With r²SCAN+rVV10 shifted to the HSE06 gap, we obtain for In1 La1 Se5 Sr2 (Cmc21) a theoretical absorption onset relative to the band gap of 0.11 eV, a photon energy hν at the 10 per micron onset of direct absorption of 3.31 eV, a direct absorption coefficient at 589 nm of 0.00 per μm and an ideal PCE at 0.5 μm absorber thickness (direct transitions only) of 17.2 %. Calculations on 4H-Ag (P63/mmc) (under uniaxial strain of -1.2% in the [11-20] direction) with LDA yield a V/N of 16.0 A^3/atom. Experimentally, unstrained Ag (P63/mmc) has a volume of 18.04 Å³/atom (diffraction). Calculations on P3 Se1 U4 (Pmmm) with r²SCAN yield a theoretical band gap of 0.00 eV. With r²SCAN, we obtain for Au3 Cu3 Pd2 (Immm) a Fermi-level DOS including spin-orbit effects of 0.40 per eV per atom. With r²SCAN, we obtain for Gd3Si5 on CdTe(110) an areal energy density of the interface of 0.121 J/m2. With r²SCAN, we obtain for In2 O1 Ti6 (Fm-3m) a NN Ti–O separation of 2.16 Å and a NN Ti–In separation of 2.95 Å. Calculations on Br8 S9 Ta4 (I4mm) with r²SCAN+rVV10 shifted to the HSE06 gap yield a theoretical absorption onset relative to the band gap of 0.06 eV, a photon energy hν at the 10 per micron onset of direct absorption of 1.87 eV, a direct absorption coefficient at 589 nm of 7.1 per μm and an ideal PCE at 0.5 μm absorber thickness (direct transitions only) of 22.2 %. With r²SCAN, we obtain for Y2ZrCu (P4/mmm) an elastic stiffness C11 of 119 GPa, an elastic stiffness C12 of 26.7 GPa, an elastic stiffness C13 of 50.3 GPa, an elastic stiffness C33 of 92.8 GPa, an elastic stiffness C44 of 44.9 GPa and an elastic stiffness C66 of 20.7 GPa. Calculations on the H interstitial (H_i) in minrecordite CaZn(CO3)2 with DD-RSH-CAM yield a (+1/-1) charge transition level above the VBM of 5.10 eV and a (+1/-1) charge transition level below the CBM of 3.86 eV. With PBEsol, we obtain for Sr5MgS6 (C2/m) a theoretical band gap of 2.37 eV. Calculations on ScNbAs (Pnma) with r²SCAN yield a mean atoms-in-molecules (AIM) basin volume for Sc of 11.7 Å^3, a mean atoms-in-molecules (AIM) basin volume for Nb of 19.2 Å^3 and a mean atoms-in-molecules (AIM) basin volume for As of 24.0 Å^3. Calculations on As1 Te3 (R-3m) with r²SCAN+rVV10 yield a plasma frequency of 10.40 eV, a √⟨v_F²⟩ of 15.1 ×10⁵ m/s, a ρλ of 6.98 ×10⁻¹⁶ Ω m², an ωp,min of 10.10 eV, a largest principal plasma frequency of 10.97 eV and a product of resistivity and electron mean free path along the most favourable axis of 6.39 ×10⁻¹⁶ Ω m². With HSEsol, we obtain for Nb2 O6 Pb1 (C2/m) a theoretical Eg (direct) of 4.012 eV, a Voigt–Reuss–Hill shear modulus of 47.82 GPa, a Hill-averaged Young's modulus of 124.3 GPa, a Poisson's ratio (Hill) of 0.299, a longitudinal wave speed cL in a polycrystal of 5.177 km/s and a transverse acoustic velocity vT in polycrystalline form of 2.769 km/s. In experiments on Nb2 O6 Pb1 (Amm2), the Young's modulus is 47 GPa (piezoelectric ceramic). In experiments on Nb2 O6 Pb1 (phase not stated), the longitudinal speed of sound is 3300 m/s, or 3.3 km/s (ceramic). Calculations on B2 Gd1 Ru2 (Fddd) with r²SCAN yield a magnetisation μ0M of 1.14 T and an electron spin polarisation at εF of 10 %. With r²SCAN+rVV10, we obtain for B2 Se7 Tl2 (C2/c) a Tl phonon band center of 41 1/cm, a B phonon band center of 576 1/cm and a Se phonon band center of 150 1/cm. Calculations on the Ga_Mn + Mn_Ga antisite pair in Ga5 Mn2 (P4/mbm) (charge: 0) with r²SCAN yield a site-exchange energy for two neighboring atoms of 1.65 eV. With r²SCAN+U, we obtain for F6 Fe1 In1 Li1 (P42nm) a Fe 3d PDOS per atom integrated over occupied states of 6.1, a VBM-referenced center of mass of the occupied Fe 3d partial DOS of -3.23 eV, an In 5s PDOS per atom integrated over occupied states of 0.4, a VBM-referenced center of mass of the occupied In 5s partial DOS of -7.72 eV, an In 5p PDOS per atom integrated over occupied states of 0.5 and a VBM-referenced center of mass of the occupied In 5p partial DOS of -6.14 eV. With r²SCAN, we obtain for a random alloy of CaSn0.875Zr0.125O3 (Pnma) an enthalpy of formation of -2.64 eV atom⁻¹. With r²SCAN+rVV10, we obtain for the (201) surface of L10 NiPt (P4/mmm) a work function Φ of 4.86 eV. Calculations on n-type carriers in Sb4 Se3 Te3 (Cm) with r²SCAN + spin-orbit coupling (remark: The undoped crystal's own electrons and holes change the coefficient by 10 μV/K or more up to 10¹⁸ per cm³ at 300 K, up to 10¹⁹ at 600 K and up to 10¹⁹ at 900 K, and the second set's often at heavier doping and lower temperature too. Those values, of which some even have their sign reversed, hang on the gap, and on giving electrons and holes the same relaxation time. r2SCAN usually makes a gap too narrow. HSE06 gives these bands a gap of 0.06 eV) yield a highest power factor normalised by the relaxation time at 300 K with a Seebeck coefficient of magnitude no less than 100 microvolts per K of 1.4 ×10¹⁰ W/(m K² s) and a highest power factor normalised by the relaxation time at 600 K with a Seebeck coefficient of magnitude no less than 100 microvolts per K of 11 ×10¹⁰ W/(m K² s). Calculations on ScTa4S8 (P63/mmc) with r²SCAN yield an ε2^inter(3 eV) of 7.6 and an ε2^inter(5 eV) of 8.3. Calculations on Al3 Cu1 Pr1 (I4mm) with r²SCAN yield an ε2^inter(3 eV) of 16 and an ε2^inter(5 eV) of 7.5. With r²SCAN+rVV10, we obtain for melt-quenched amorphous Zr19.1Al12.6Hf4.5Y4.5O32.7N26.7 (remark: a learned potential made the glass) a harmonic specific heat at 100 K of 0.162 J/g·K, a harmonic specific heat at 150 K of 0.256 J/g·K, a harmonic specific heat at 200 K of 0.333 J/g·K, a harmonic specific heat at 250 K of 0.391 J/g·K, a harmonic specific heat at 300 K of 0.435 J/g·K and a harmonic specific heat at 400 K of 0.492 J/g·K. Calculations on Au1 I4 Li1 (P21/c) with r²SCAN+rVV10 yield a Pugh's ratio B/G of 2.01, a longitudinal speed of sound of 2.19 km/s, a transverse sound velocity of 1.20 km/s, an average acoustic velocity of 1.34 km/s, a characteristic Debye temperature Θ of 124 K and a minimum lattice contribution to the thermal conductivity of 0.25 W/m-K.